Calculated properties

According to r²SCAN+rVV10, amorphous Sn31Zn30Mg24Ga15 oxide (remark: a learned potential made the glass) has a density ρ of 5.44 g/cm³. At the r²SCAN+SOC level, holes in In2SnTe (I-42d) (remark: The undoped crystal's own electrons and holes change the coefficient by 10 μV/K or more up to 10¹⁹ per cm³ at 300 K, up to 10¹⁹ at 600 K and up to 10²⁰ at 900 K, and the second set's often at heavier doping and lower temperature too. Those values, of which some even have their sign reversed, hang on the gap, and on giving electrons and holes the same relaxation time. r2SCAN usually makes a gap too narrow. HSE06 gives these bands a gap of 0.19 eV) shows a 300 K Seebeck coefficient when doped to 1e+18 carriers per cubic centimeter of 4 uV/K, a 300 K Seebeck coefficient when doped to 1e+19 carriers per cubic centimeter of 210 uV/K, a 300 K Seebeck coefficient when doped to 1e+20 carriers per cubic centimeter of 97 uV/K and a 300 K Seebeck coefficient when doped to 1e+21 carriers per cubic centimeter of 36 uV/K. According to DFT-HSE06, SnI4 (P-43m) has a calculated smallest valence-to-conduction band separation at the same k-point of 1.69 eV, a calculated E_g (with SOC) of 1.37 eV and a calculated E_g^dir (with SOC) of 1.37 eV. In the lab, SnI4 (Pa-3) shows an optical gap of 2.6 eV (film, UV-vis absorption). At the DFT-r2SCAN level, Na6Ge2S7 (C2/c) shows an energy above hull (E_hull) of 0.0 meV/atom, a cohesive energy (E_coh) of 3.42 eV atom⁻¹ and a density ρ of 2.44 g/cm³.